Calculated properties

Formula; Space group; Case; Theory; Remark; Bulk modulus [GPa]; experimental value
Ba2 Cu2 Zn3; C2/m, No. 12; -; r2SCAN; -; 46; -
Hf1 P2 Sr1; R-3m, No. 166; -; r2SCAN; -; 83; -
BaSrZnAg; F-43m; -; PBEsol; -; 28; -
Au2 Bi4 Sr1; Cmmm, No. 65; -; r2SCAN+rVV10; -; 52; -
Co2Fe4O9; P-3c1; -; r2SCAN; -; 219; -
C10H5F4MnO2; P-1, No. 2; -; r2SCAN+rVV10; -; 13; -
Be2 N3 O2 Sc3; Cmc21, No. 36; -; r2SCAN; -; 201; -
TiV2Tc2; I4/mmm; -; r2SCAN; -; 230; -
Ca1 Sb4 Te7; P-3m1, No. 164; -; r2SCAN; -; 23; -
AlBO3; C2/c; -; r2SCAN; -; 266; AlBO3 (R-3c): bulk modulus 207.2 GPa (synchrotron powder XRD in a diamond anvil cell at room temperature)
B2 Ca1 Ga2 O7; R-3c, No. 167; -; r2SCAN; -; 105; -
Cu1 S5 Ti1 Y2; Cmc21, No. 36; -; r2SCAN; -; 90; -
Al2Si2O7; C2/m; -; r2SCAN; -; 195; -
DyCu4Ag; F-43m; -; r2SCAN; -; 122; -
C14H10Br2CuN4; P21/c, No. 14; -; r2SCAN+rVV10; -; 18; -
Hf2 Pb1; I4/mmm, No. 139; spin-paired calculation; r2SCAN+rVV10; -; 110; -
Ga1 Li2 Mg1; Fm-3m, No. 225; -; HSE06; -; 34; -
Au3 Ga4 La2 Pd1; P-4m2, No. 115; -; r2SCAN; -; 103; -
C4H20MnN4Te2; C2/c, No. 15; -; r2SCAN+rVV10; -; 14; -
rock-salt ZrC; -; -; r2SCAN; -; 230; bulk modulus 220 GPa (single crystal, 298 K)
Nd2 Se1 Te1; R3m, No. 160; -; r2SCAN+rVV10; -; 72; -
Y6P2Te3Se; C2/m; -; r2SCAN+rVV10; -; 76; -
Al2 Ge1 Mn1; Cmcm, No. 63; -; r2SCAN; -; 100; -
davemaoite (CaSiO3); Pm-3m, No. 221; -; AFQMC; -; 247; bulk modulus 236 GPa (perovskite, X-ray diffraction compression)
Ta2Se2S; P21/m; -; r2SCAN; -; 81; -
Cu1 Ga2 V1; P4/mmm, No. 123; -; r2SCAN; -; 132; -
Ga1 S6 Sb2 Sc1; Pm, No. 6; -; r2SCAN; doubtful: it relaxed to a cell whose proportions differ from the given one's by over 8%; 21; -
Ni3 Pd2 Ta1; Cmmm, No. 65; -; r2SCAN; -; 216; -
In3Ga8Al3; Immm; -; r2SCAN; -; 57; -
Ca1 O12 Pt2 Sr7; R32, No. 155; -; r2SCAN; -; 109; -
Ac2 O3; P-3m1, No. 164; -; r2SCAN; -; 108; -
K4Na2Pd(HIO6)2·8H2O; P-1, No. 2; -; r2SCAN; -; 36; -